First-principles data

ordered BeSe0.5S0.5 in I-42d | r2SCAN | entropy of lattice vibrations at 50 K: 1.6 J/(mol K) | entropy of lattice vibrations at 100 K: 7.8 J/(mol K) | entropy of lattice vibrations at 200 K: 22.6 J/(mol K) | entropy of lattice vibrations at 298 K: 36.2 J/(mol K) | entropy of lattice vibrations at 600 K: 66.0 J/(mol K) | entropy of lattice vibrations at 1000 K: 90.4 J/(mol K)
pyrochlore Gd2Hf2O7 | harmonic phonons (r²SCAN, with PBEsol's Born charges) | r2SCAN first phonon gap ω_top/ω_bottom (no gap = 1): 1.1 | zero-point energy (ZPE) calculated with r2SCAN: 58.6 meV per atom | S_vib(298 K, r2SCAN): 263 J/(mol K) | harmonic heat capacity CV at 298 K (r2SCAN): 220 J/(mol K); vs experimental value: heat capacity 224.2 J/(mol K) (298.15 K, adiabatic calorimetry)
LaRhPdSb2 in P4/nmm | r2SCAN | formation energy relative to the convex hull: 0.0 meV per atom | cohesive energy per atom: 4.70 eV per atom | DOS at EF: 0.40 per eV per atom | γ_bare: 4.70 mJ/(mol K²) | calculated density: 8.82 g/cm3 | E_form (SOC): -0.985 eV per atom
YNiSi in Pnma | r2SCAN | entropy of lattice vibrations at 50 K: 6.3 J/(mol K) | entropy of lattice vibrations at 100 K: 26.7 J/(mol K) | entropy of lattice vibrations at 200 K: 64.2 J/(mol K) | entropy of lattice vibrations at 298 K: 90.6 J/(mol K) | entropy of lattice vibrations at 600 K: 140.7 J/(mol K) | entropy of lattice vibrations at 1000 K: 178.5 J/(mol K)
AuIn5Se8 in F-43m | r²SCAN+rVV10 | formation energy relative to the convex hull: 20 meV per atom | cohesive energy per atom: 3.35 eV per atom | DOS at EF: 0.04 per eV per atom | γ_bare: 1.4 mJ/(mol K²) | calculated density: 6.39 g/cm3 | E_form (SOC): -0.585 eV per atom
HfZr2NiIr2Ga3 in Amm2 | r2SCAN | formation energy relative to the convex hull: 1 meV per atom | cohesive energy per atom: 5.88 eV per atom | DOS at EF: 0.36 per eV per atom | γ_bare: 7.74 mJ/(mol K²) | calculated density: 11.34 g/cm3 | E_form (SOC): -0.864 eV per atom
Ni2Ga2S5 in P6_3/mmc | PBEsol+DMFT | electronic heat capacity coefficient: 12.330 mJ/(mol K²)
CoAu8 in I4/mmm | r2SCAN | formation energy relative to the convex hull: 52 meV per atom | cohesive energy per atom: 3.52 eV per atom | DOS at EF: 0.29 per eV per atom | γ_bare: 6.21 mJ/(mol K²) | calculated density: 17.72 g/cm3 | E_form (SOC): 0.046 eV per atom
Mn3CoRu2As3 in Amm2 | r2SCAN | formation energy relative to the convex hull: 30 meV per atom | cohesive energy per atom: 4.30 eV per atom | DOS at EF: 0.38 per eV per atom | γ_bare: 8.10 mJ/(mol K²) | calculated density: 8.46 g/cm3
Mn3B in Cmcm | r2SCAN | formation energy relative to the convex hull: 18 meV per atom | cohesive energy per atom: 4.19 eV per atom | DOS at EF: 0.23 per eV per atom | γ_bare: 2.16 mJ/(mol K²) | calculated density: 6.77 g/cm3
Cr4Al3 in I4/mmm | PBEsol+DMFT | electronic heat capacity coefficient: 32.046 mJ/(mol K²)
YCuF5 in C2/c | r2SCAN | Cv (T = 50 K): 33.6 J/(mol K) | Cv (T = 100 K): 79.1 J/(mol K) | Cv (T = 200 K): 129.5 J/(mol K) | Cv (T = 298 K): 149.8 J/(mol K) | Cv (T = 600 K): 167.3 J/(mol K) | Cv (T = 1000 K): 172.2 J/(mol K)